First-principles data

compound, space group, case, functional, remark, result, measured
ZnZrHf, -, "(110) slab, ~9 Å thick, outermost Zn replaced by Ag", DFT (PBEsol), -, work function 4.13 eV, -
monoclinic Ba(OH)2·H2O, Cm, -, r²SCAN+rVV10, -, formation energy -1.64 eV/atom, Ba(OH)2(H2O) (phase not stated): formation enthalpy -299 kcal/mol (298 K)
orthorhombic RuCa2O3I, Cmcm, "u: 4.8, double counting: following, kelvin: 600", PBEsol+DMFT at 600 K with U = 4.8 eV, -, "magnetic ions' share of the states at the poorer edge of the gap by DMFT, taken as 0 if there is no gap or a wide band sets it 76 %", -
"Ga21In15N36:Hg (thickness 1000 nm, background doping 3e16 cm⁻³)", -, -, VASP (HSE06 on PBE+U geometries), -, open-circuit voltage 1.46 V, -
rhombohedral InNi2SbO6, R3, -, r²SCAN+U, -, largest atomic moment 1.69 μB; magnetisation 0.00 T; lead of parallel spins over the best other order -21 meV per magnetic atom, "ordered moment 1.89 μB (trigonal corundum-related Ni3TeO6 type, for Ni, 1.7 K, neutron powder diffraction)"
rock-salt SrSe, Fm-3m, +1.5% uniaxial strain along [001], HSE06 hybrid DFT, -, theoretical band gap 3.04 eV, "unstrained SrSe (NaCl structure, Fm-3m): band gap 3.81 eV (2 K, indirect, X-Gamma)"
orthorhombic Fe2RbSeS2, Cmcm, -, HSE06 hybrid DFT, -, theoretical least direct gap 2.43 eV, -
orthorhombic MnPb2O4, Fmm2, -, r²SCAN+rVV10, -, theoretical least direct gap 0.61 eV, -
tetragonal ordered In0.5Al0.5P, P-4m2, -, AM05, -, electron effective mass 0.26 m_e, -
NaB5C, P4mm, -, r2SCAN meta-GGA, -, volume 9.6 Å³/atom, -
orthorhombic BeMgSe2, Pna2_1, -, r²SCAN+rVV10, -, density 3.75 g/cm³; energy above competing phases 48 meV/atom; cohesive energy 3.94 eV/atom, -
B2 CsI, -, -, DFT-LDA, -, bulk modulus 17 GPa, bulk modulus 12.6 GPa
orthorhombic GaZnPt, Pnma, -, r2SCAN meta-GGA, -, volume 15.2 Å³/atom, -
orthorhombic TaTlCs2S4, Aem2, -, r²SCAN+rVV10, -, volume 33.1 Å³/atom, -
K2NiAlF6, I4/mmm, -, r²SCAN+U, -, density 3.43 g/cm³; energy above competing phases 151 meV/atom, -
cubic Cu2O, Pn-3m, -, HSE06 hybrid DFT, -, theoretical smallest direct gap 2.100 eV, band gap 2.1 eV (cuprite)
cubic NbLi3O4, I-43m, -, r2SCAN meta-GGA, -, formation energy -2.63 eV/atom, -
WSiC2, P-4m2, -, MACE-MPA-0 (machine-learned potential), -, bulk modulus 199 GPa, -
tetragonal ThAsTe, I4/mmm, -, r²SCAN+rVV10, -, density 8.85 g/cm³; energy above competing phases -53 meV/atom; cohesive energy 5.38 eV/atom; states at Fermi level 0.27 per eV per atom, -
tetragonal AgLaSb2, P4/nmm, -, PBE+SOC, doubtful, density of states within about 0.2 eV of the Fermi level 0.261 states/eV per atom, -
CdZnSe2, P-4m2, -, AM05, -, hole mass (harmonic mean over directions) 0.180 m_e, -
tetragonal ordered Si0.5Ge0.5O2, I4_1md, -, DFT (PBEsol), -, volume 8.6 Å³/atom, -
diamond-cubic Ge, Fd-3m, "Si substituting for Ge, 1 in 32", GFN1-xTB (tight binding), -, density of states within about 0.4 eV of the Fermi level 0.059 states/eV per atom, -
hexagonal RhSr3Li, P6_3/mmc, -, r²SCAN+rVV10, -, density 3.23 g/cm³; energy above competing phases 40 meV/atom; cohesive energy 2.74 eV/atom; states at Fermi level 0.68 per eV per atom, -